| compound | symmetry | case | method | remark | result | experimental value |
|---|---|---|---|---|---|---|
| Gd4Co3Ga16 | P4/mmm | - | r2SCAN | - | density 8.02 g/cm³; energy above competing phases -12 meV/atom; cohesive energy 3.79 eV/atom; states at Fermi level 0.18 per eV per atom | - |
| VS | Cmcm | - | r2SCAN | - | mean linear thermal expansion at 300 K 10.1 ppm/K; mean linear thermal expansion from 300 to 1000 K 11.1 ppm/K; fully quasi harmonic thermal expansion at 300 K 10.5 ppm/K; mean Gruneisen parameter at 300 K 1.22; thermal pressure at 300 K 2.8 MPa/K; zero point swelling 0.65 % of volume | - |
| RhZn | Pm-3m | - | r2SCAN | - | absorption of a small sphere in water (400 to 700 nm) 20 μm²/μm³; absorption of a small sphere in water (700 to 1350 nm) 7.0 μm²/μm³ | - |
| YAlN2 | P2/m | lattice parameters set to ScAlN2 values | HISS | - | calculated band gap 1.83 eV | - |
| Ir2Si | Pnma | - | r2SCAN | - | mean on site force constant (Ir) 242 N/m; mean on site force constant (Si) 179 N/m | - |
| Rb2Rh3Se4 | Fmmm | - | r2SCAN+rVV10 | - | formation energy -0.73 eV/atom | - |
| Sc5Zr3 | Pmn2_1 | - | r2SCAN | - | formation energy 0.01 eV/atom | - |
| ordered Hg0.375Cd0.625S | R3m | - | PBEsol | doubtful: the gap is so narrow that the bands may be inverted | hole mass (harmonic mean over directions) 0.119 m_e | - |
| (11-22)-oriented Ca6FeN5 surface | P6_3/mcm | terminated by N (out of Ca2N) over N, half a layer of Fe, Ca, 2 Ca, 2 Ca (out of Ca2N) and N | r2SCAN | - | moment within spheres of topmost atoms (Fe) 0.77 μB | - |
| Sr2LaTa3O11 | Immm | - | r2SCAN | - | volume 14.3 Å³/atom | volume = 13.71 Å³/atom (diffraction) |
| WMnRuAl | F-43m | - | r2SCAN | - | mean Bader basin volume (W) 15.1 Å³; mean Bader basin volume (Mn) 12.9 Å³; mean Bader basin volume (Ru) 20.1 Å³; mean Bader basin volume (Al) 5.4 Å³ | - |
| hexagonal La2O3 | - | Ge_La–Si_La complex | PBE0 | - | binding energy (positive if they attract) (Ge_La(+1) + Si_La(+1) → Ge_La–Si_La(+2)) -0.12 eV; binding energy (positive if they attract) (Ge_La(-1) + Si_La(+1) → Ge_La–Si_La(0)) 0.66 eV; binding energy (positive if they attract) (Ge_La(-3) + Si_La(+1) → Ge_La–Si_La(-2)) 0.67 eV | - |
| Zn2SnO4(101) [spinel (111)] covered by 4H SiC(0001)A | - | - | r2SCAN+rVV10 | - | work of separation 5.13 J/m²; shortest distance across 1.71 Å | - |
| MgNb2O6 | P2_1/c | - | r2SCAN | - | mean phonon frequency (Mg) 328 cm-1; mean phonon frequency (Nb) 245 cm-1; mean phonon frequency (O) 451 cm-1 | - |
| (103)-oriented ordered Mg1.5Zn0.5In surface | P4/mmm | terminated by Mg over In | r2SCAN | - | surface energy 0.57 J/m2 | - |
| Cr2N | P-31m | Cu as a dilute alloying solute | r2SCAN | it replaces Cr; with a chemical potential of 0.0 eV for the replaced atom | heat of solution from its element 1.24 eV | - |
| PbGeSi4N8 | I-4 | applied [100]–[001] shear of +3% | HSE06 | doubtful | hole mass (harmonic mean over directions) 1.374 m_e | - |
| Y3MnAlS7 | P6_3 | - | r2SCAN | - | distance to the next valence band of its spin 0.00 eV | - |
| Ca2Mn2O5 | Pbam | - | r2SCAN+U | - | elastic constant (C11) 175 GPa; elastic constant (C12) 97.3 GPa; elastic constant (C13) 78.3 GPa; elastic constant (C22) 156 GPa; elastic constant (C23) 69.8 GPa; elastic constant (C33) 305 GPa | - |
| FeTiSbO6 | P4_2nm | 600 K | r2SCAN+U | - | median free path (heat carriers) 21 nm; median speed (heat carriers) 4.1 km/s; median lifetime (heat carriers) 4.7 ps | - |
| Ti8C5 | R-3m | - | r2SCAN | - | highest vibration at Γ, without the longitudinal shift 700 cm⁻¹ | - |
| (110)-oriented Mn8Ge surface | I4/mmm | - | r2SCAN | - | surface energy 1.63 J/m2 | - |
| NbV7O20 | P1 | - | r2SCAN | - | density 3.05 g/cm³; energy above competing phases 31 meV/atom; cohesive energy 5.93 eV/atom | - |
| LaCoIn5 | P4/mmm | - | r2SCAN | - | electrons per atom (filled shells, In 5s) 1.1; band centre from the Fermi level (filled shells, In 5s) -5.52 eV; electrons per atom (filled shells, In 5p) 1.9; band centre from the Fermi level (filled shells, In 5p) -2.98 eV | - |
| BaAl2ZrO6 | R32 | - | RPA@r2SCAN | - | formation energy -3.19 eV/atom | - |
| Ca3AlN | Pm-3m | - | r2SCAN | - | elastic constant (C11) 98.0 GPa; elastic constant (C12) 31.8 GPa; elastic constant (C44) 44.3 GPa | - |
| Ag2BC2 | I4/mmm | - | PBEsol | - | density 6.824 g/cm³; mean distance to the nearest neighbour 1.764 Å; lattice constant a 3.078 Å; lattice constant c 12.87 Å; mean distance from the Ag site to its 5 nearest neighbours 2.364 Å | - |
| I41/amd Sn(110) on Pm-3n Mo3Ge(110), fit 2 | - | - | r2SCAN+rVV10 | - | work of separation 3.57 J/m²; shortest distance across 2.74 Å; contact potential 0.643 eV | - |
| CoTeO4 | P2_1/c | 300 K | r2SCAN+U | - | frequency below which heat is carried (50%) 90 cm-1; frequency below which heat is carried (90%) 197 cm-1 | - |
| Y2MgHfO6 | P2_1/c | - | r2SCAN | - | cohesive energy with spin-orbit coupling 6.95 eV/atom | - |
| Cs2SiTe2S | C2/m | - | r2SCAN+rVV10 | - | electron effective mass 1.40 m_e | - |
| HfS2 | R-3m | - | r2SCAN+rVV10 shifted to the HSE06 gap | - | refractive index at long wavelengths 2.70; electronic permittivity 7.31; refractive index at 589 nm 2.99; birefringence at long wavelengths 0.383; birefringence at 589 nm 0.531; onset of direct absorption at 1 per μm 2.97 eV | HfS2 (CdI2 type, P-3m1): electronic permittivity = 5.3 (in the basal plane, 298 K, infrared reflectance); HfS2 (P-3m1): refractive index = 2.49 |